* CaU(PO4)2 (space group Pnma): r²SCAN+U uranium site moment 1.72 μ_B
* Sr2Pt4P3 (space group I-4m2, tetragonal): r²SCAN 5d orbital population per Pt atom (occupied states) 9.0, occupied Pt 5d band center relative to the Fermi level -3.54 eV, 3p orbital population per P atom (occupied states) 3.8, occupied P 3p band center relative to the Fermi level -4.45 eV
* FrPuF6 (space group R-3, rhombohedral): r²SCAN volume per atom 20.1 Å3/atom
* ScZnIn2 (space group P4/mmm), Sc 2p3/2 core level: HSE electron binding energy with the Fermi level taken as zero 398.19 eV
* IrAl2 (space group Fm-3m, cubic): GGA-PBEsol ΔEf -0.66 eV atom⁻¹
* TaGaP (space group P4/nmm, tetragonal), lattice fixed to that of TaSiP: HSE03 lowest optical-branch frequency at the BZ center (negative for an imaginary mode) 90.47 1/cm
* In2Te3 (space group P61, hexagonal): r²SCAN+rVV10 shifted to the HSE06 gap refractive index extrapolated to infinite wavelength 3.00, ε∞ 9.00, 589 nm refractive index 3.78, long-wavelength Δn 0.168, birefringence at a wavelength of 589 nm 0.413, photon energy at which the direct absorption coefficient reaches 1 μm⁻¹ 1.85 eV
* TiV (space group Pm, monoclinic): r²SCAN bulk modulus B 110 GPa
* CoRu2O6 (space group Cmmm, orthorhombic): r²SCAN+U logarithmic derivative of the magnetic moment with respect to volume 1.29, K 216 GPa
* K2AlGaSe4 (space group C2, monoclinic): HSE volume per atom 31.1 Å3/atom
* Mn2Co2Ni2Au2N (space group Fmmm, orthorhombic): OFR2 (remark: doubtful: it includes the strain energy of another functional's geometry) ΔH_mix relative to Mn2Ni4Au2N (I4/mmm) and Mn2Co4Au2N (I4/mmm) 12.21 meV atom⁻¹
* CS2 (space group P-3m1, trigonal): LAK (remark: doubtful: it includes the strain energy of another functional's geometry) E − E(Cmce) 1522 meV atom⁻¹
* Zr6ZnO (space group P-1, triclinic): r²SCAN DOS at EF 0.61 per eV per atom
* SnSeS (space group P3m1, trigonal): r²SCAN+rVV10 energy of exfoliation 16.8 meV/Å², E_exf per atom 68 meV atom⁻¹, vacuum level shift ΔE_vac across the layer 0.30 eV
* Zn(NH3)CO3 (space group Pna21, orthorhombic), N vacancy: r²SCAN+rVV10 with HSE06 band edges full width at half maximum of the emission band at room temperature for hole capture at charge 0 1.16 eV
* HfS (space group I41md, tetragonal): r²SCAN D(EF) with spin-orbit interaction 0.004 per eV per atom, cohesive energy per atom with spin-orbit coupling (SOC) 6.14 eV atom⁻¹
* Au (space group P63/mmc, hexagonal), compare: elements: RPBE V0 (RPBE) 20.70 Å3/atom, energy of formation E_f at the RPBE level 0.054 eV atom⁻¹; vs observed: Au (Fm-3m): volume = 16.88 Å³/atom (293 K, diffraction)
* ZnAl2Se2S2 (space group C2): r²SCAN (remark: without LO-TO splitting) ω_max(Γ) 433 1/cm
* BaCa2WN4 (space group Pmn21): r²SCAN (remark: signs depend on the cell's orientation) d33 coefficient for second-harmonic generation -9.10 pm/V, d31 coefficient for second-harmonic generation 7.78 pm/V, d32 coefficient for second-harmonic generation 6.61 pm/V
* Gd2O3 (space group P-4m2, tetragonal): r²SCAN (remark: doubtful: it includes the strain energy of another functional's geometry) ΔEf -3.53 eV atom⁻¹; vs observed: Gd2O3 (Ia-3): formation enthalpy = -1817.1 kJ/mol (298 K)
* Hf (space group Cmcm, orthorhombic): r²SCAN G 56.5 GPa, Young's modulus 144 GPa, Poisson ratio 0.28, ρ 13.4 g/cm³, K 108 GPa, universal elastic anisotropy (AU) 0.56; vs observed: Hf (P63/mmc): shear modulus = 54.7 GPa (298 K, ultrasonic interferometry), bulk modulus = 108.9 GPa (298 K); Hf (hcp, P63/mmc): Young's modulus = 141 GPa, Poisson's ratio = 0.289; Hf (α, hexagonal, P63/mmc): density = 13.31 g/cm³ (293 K)
* kutnahorite (CaMnC2O6): HSE calculated maximum bandgap in the neighbourhood of the Fermi energy 5.330 eV, calculated energy gap between occupied and unoccupied states 5.330 eV, largest local spin magnetic moment μ_spin 4.615 μ_B
* CaAsP (space group Pm, monoclinic), at a temperature of 300 K: r²SCAN frequency at which the normalised accumulated lattice thermal conductivity for 100 nm crystallites reaches 50% 80 1/cm, frequency at which the normalised accumulated lattice thermal conductivity for 100 nm crystallites reaches 90% 167 1/cm
* Ta8Nb2MnMo (space group I4/mmm): SevenNet-0 (machine-learned potential) bulk modulus B 213 GPa
* Sr2Sb2O2S3 (space group C2/m, monoclinic), p-type carriers: HSE06 with spin–orbit coupling thermoelectric power (TEP) at 900 K with doping of 1e+18 per cubic centimetre 628 μV/K, thermoelectric power (TEP) at 900 K with doping of 1e+19 per cubic centimetre 430 μV/K, thermoelectric power (TEP) at 900 K with doping of 1e+20 per cubic centimetre 243 μV/K, thermoelectric power (TEP) at 900 K with doping of 1e+21 per cubic centimetre 100 μV/K
* ThCo2Sn2 (space group P4/nmm): r²SCAN magnetization M 0.00 μB per atom
* BaAg3In4 (space group P4/mmm): r²SCAN unscreened Drude plasma energy 5.72 eV, minimum Drude plasma frequency over polarization directions 3.89 eV, lowest bulk plasmon energy 9.75 eV, −ε1/ε2 at 633 nm 1.5, absorptance averaged over the solar spectrum in the opaque limit 27 %, T_vis of a 10 nm film 34 %
* Sr2BeP2 (space group Cmc21), (100) surface, 5.9 Å film: r²SCAN CBM depth below vacuum 2.65 eV
* kesterite AgCuZnSnSe4, p-type carriers: HSE06 with spin–orbit coupling (PF/τ)_max (300 K, abs(S) ≥ 100 μV/K) 7.5 ×10¹⁰ W/(m K² s)
* Ti in place of W at the interface of WSi2(110) on Si(001), 1.12×10¹⁴ per cm²: r²SCAN (remark: another sort of site lies lower; an idealized interface; this method failed its lab check) ΔE (interstitial in Si bulk minus main interface site) 2.57 eV, relative energy of the interface interstitial (main interface site as zero) -0.48 eV, E(Si site, 2nd WSi2 atomic layer) − E(main interface site) -0.43 eV, E(W site, 2nd WSi2 atomic layer) − E(main interface site) 0.00 eV, ΔE (substituting for W in bulk WSi2, relative to the main interface site) 0.12 eV
* orthorhombic YInO3: r²SCAN electric field gradient Vzz at Y -11.0 ×10²¹ V/m², ηQ(Y) 0.78, electric field gradient Vzz at In 5.46 ×10²¹ V/m², ηQ(In) 0.62, magnitude of the In quadrupole coupling constant 102 MHz, highest pure quadrupole resonance frequency of indium 16.4 MHz
* K6MgO4 (space group P63mc, hexagonal), at a temperature of 300 K: r²SCAN median mean free path of heat carriers 23 nm, median phonon group velocity (heat-carrying modes) 2.6 km s⁻¹, median lifetime of heat-carrying phonons 7.9 ps